{"compound": "monoclinic CeTaO4", "method": "r2SCAN+U", "bulk modulus [GPa]": 145}
{"compound": "Ca2Ir3PdGe4", "space_group": "No. 115", "method": "DFT (r2SCAN)", "bulk modulus [GPa]": 135}
{"compound": "FeRu6Al5", "space_group": "Cmmm", "method": "DFT (r2SCAN)", "bulk modulus [GPa]": 224}
{"compound": "xenotime-type DyAsO4", "method": "DFT (r2SCAN)", "bulk modulus [GPa]": 146}
{"compound": "HfFe2Pd9", "space_group": "No. 123", "method": "PET-OMat-S (machine-learned potential)", "bulk modulus [GPa]": 165}
{"compound": "MgNi4As2", "space_group": "No. 136", "method": "DFT (r2SCAN)", "bulk modulus [GPa]": 150}
{"compound": "Na2Mg(CO3)2", "space_group": "No. 148", "system": "at the r2SCAN geometry", "measured": "bulk modulus = 71.1 GPa (single crystal, synchrotron single-crystal XRD in a diamond-anvil cell to 13.7 GPa)", "method": "RPA", "remark": "Reuss's bound; on PBEsol's orbitals, and not r²SCAN's; only a stand-in for this quantity", "bulk modulus [GPa]": 71}
{"compound": "HgCdSeS", "space_group": "No. 160", "method": "r2SCAN+rVV10", "bulk modulus [GPa]": 58}
{"compound": "Ba2MgZn3Sn4", "space_group": "No. 115", "method": "DFT (r2SCAN)", "bulk modulus [GPa]": 48}
{"compound": "Lu2Ge2O7", "space_group": "C2/m", "method": "DFT (r2SCAN)", "bulk modulus [GPa]": 142}
{"compound": "BaSrCl4", "space_group": "No. 129", "system": "2/2 SL", "method": "PET-MAD-S 1.6 (machine-learned potential)", "bulk modulus [GPa]": 35}
{"compound": "Rh4SnSb3", "space_group": "No. 6", "method": "DFT (r2SCAN)", "bulk modulus [GPa]": 147}
{"compound": "Cu2Mo2O7", "space_group": "No. 2", "method": "hybrid DFT (HSE06)", "bulk modulus [GPa]": 64}
{"compound": "InAl3N2P2", "space_group": "No. 156", "method": "hybrid DFT (HSE06)", "bulk modulus [GPa]": 117}
{"compound": "YZnSn2", "space_group": "No. 123", "method": "DFT (r2SCAN)", "bulk modulus [GPa]": 66}
{"compound": "InGa7O12", "space_group": "No. 2", "method": "DFT (r2SCAN)", "bulk modulus [GPa]": 174}